In experiments on KBr (rocksalt, Fm-3m) at ambient pressure, the Poisson's ratio is 0.3. DFT (PBEsol) predicts that rocksalt KBr (space group Fm-3m, cubic) (6 GPa) has a Voigt-Reuss-Hill Poisson ratio ν_VRH of 0.375.
In the lab, InN (P63mc) shows a Debye temperature of 660 K (298 K). DFT (PBEsol) gives cubic InN a Voigt-Reuss-Hill Poisson ratio ν_VRH of 0.327, a polycrystalline longitudinal elastic wave velocity v_l of 5.458 km/s, a transverse wave speed c_T in a polycrystalline solid of 2.765 km/s and a Debye temperature Θ_D from the average sound velocity of 369.9 K.
Experiment gives GaAs (F-43m) a Poisson's ratio of 0.24, a Knoop hardness of 7.35 GPa (300 K), a longitudinal speed of sound of 5150 m/s, a transverse speed of sound of 3.35 km/s (300 K) and a Debye temperature of 344 K (cubic). DFT (PBEsol) predicts that ZB GaAs has a Voigt-Reuss-Hill Poisson ratio ν_VRH of 0.245, a theoretical Vickers hardness (H_v, empirical model) of 6.487 GPa, a polycrystalline longitudinal elastic wave velocity v_l of 4.904 km/s, a transverse wave speed c_T in a polycrystalline solid of 2.850 km/s and a Debye temperature Θ_D from the average sound velocity of 332.5 K.
DFT (PBEsol) predicts that BeTe (space group F-43m, cubic) (4 GPa) has a Voigt-Reuss-Hill Poisson ratio ν_VRH of 0.259, a polycrystalline longitudinal elastic wave velocity v_l of 4.958 km/s, a transverse wave speed c_T in a polycrystalline solid of 2.828 km/s and a Debye temperature Θ_D from the average sound velocity of 340.1 K.
When Au2Bi (cubic Laves phase, Fd-3m) at ambient pressure is measured, the Debye temperature is 153 K (single crystal, calorimetric, low-temperature heat capacity). DFT (PBEsol) gives maldonite (Au2Bi) (2 GPa) a Voigt-Reuss-Hill Poisson ratio ν_VRH of 0.391, a polycrystalline longitudinal elastic wave velocity v_l of 3.289 km/s, a transverse wave speed c_T in a polycrystalline solid of 1.391 km/s and a Debye temperature Θ_D from the average sound velocity of 171.0 K.
In experiments on SnTe (Fm-3m), the Poisson's ratio is 0.3 (ultrasonic pulse echo), the longitudinal speed of sound is 3005 m/s, the transverse speed of sound is 1750 m/s (ultrasonic pulse echo) and the Debye temperature is 132 K (cubic). DFT (PBEsol) predicts that rocksalt SnTe has a Voigt-Reuss-Hill Poisson ratio ν_VRH of 0.229, a polycrystalline longitudinal elastic wave velocity v_l of 3.708 km/s, a transverse wave speed c_T in a polycrystalline solid of 2.197 km/s and a Debye temperature Θ_D from the average sound velocity of 231.2 K.
vdW-DF-C09 predicts that Cs2HgTe (space group Fm-3m) has a Voigt-Reuss-Hill Poisson ratio ν_VRH of 0.306, a polycrystalline longitudinal elastic wave velocity v_l of 2.359 km/s, a transverse wave speed c_T in a polycrystalline solid of 1.246 km/s and a Debye temperature Θ_D from the average sound velocity of 120.8 K.
In the lab, Si (Fd-3m) shows a Poisson's ratio of 0.22 (diamond, single crystal), a longitudinal speed of sound of 9101 m/s, a transverse speed of sound of 5.35 km/s (298 K, isotropic average from elastic moduli) and a Debye temperature of 645 K (cubic, single crystal). PET-OMAD-S (machine-learned potential) predicts that diamond cubic Si (space group Fd-3m) has a Voigt-Reuss-Hill Poisson ratio ν_VRH of 0.258, a polycrystalline longitudinal elastic wave velocity v_l of 8.176 km/s, a transverse wave speed c_T in a polycrystalline solid of 4.671 km/s and a Debye temperature Θ_D from the average sound velocity of 568.8 K.
Measurements on Sn (Fd-3m) find a Debye temperature of 210 K (gray). Measurements on Sn (I41/amd) find a Vickers hardness of 5 kgf/mm², a longitudinal speed of sound of 3320 m/s (298 K, rolled) and a transverse speed of sound of 1.67 km/s (293 K, isotropic solid). Measurements on Sn (β (white), I41/amd) find a Poisson's ratio of 0.332. DFT (PBEsol) gives α-Sn a Voigt-Reuss-Hill Poisson ratio ν_VRH of 0.285, a theoretical Vickers hardness (H_v, empirical model) of 3.193 GPa, a polycrystalline longitudinal elastic wave velocity v_l of 3.525 km/s, a transverse wave speed c_T in a polycrystalline solid of 1.932 km/s and a Debye temperature Θ_D from the average sound velocity of 196.4 K.
In the lab, W (Im-3m) shows a Poisson's ratio of 0.281 (295 K, from ultrasonic elastic constants), a longitudinal speed of sound of 5.41 km/s (bulk (plate) velocity, drawn), a transverse speed of sound of 2.88 km/s and a Debye temperature of 400 K (calorimetric, low-temperature limit). DFT (PBEsol) predicts that body-centered cubic W has a Voigt-Reuss-Hill Poisson ratio ν_VRH of 0.293, a polycrystalline longitudinal elastic wave velocity v_l of 5.251 km/s, a transverse wave speed c_T in a polycrystalline solid of 2.843 km/s and a Debye temperature Θ_D from the average sound velocity of 377.1 K.
r2SCAN meta-GGA predicts that vacancy-ordered double perovskite Cs2PtCl6 (space group Fm-3m) has a Voigt-Reuss-Hill Poisson ratio ν_VRH of 0.262, a polycrystalline longitudinal elastic wave velocity v_l of 2.346 km/s, a transverse wave speed c_T in a polycrystalline solid of 1.331 km/s and a Debye temperature Θ_D from the average sound velocity of 141.1 K.
DFT (PBEsol) gives cubic BaCl2 a Voigt-Reuss-Hill Poisson ratio ν_VRH of 0.330, a polycrystalline longitudinal elastic wave velocity v_l of 3.742 km/s, a transverse wave speed c_T in a polycrystalline solid of 1.886 km/s and a Debye temperature Θ_D from the average sound velocity of 199.0 K.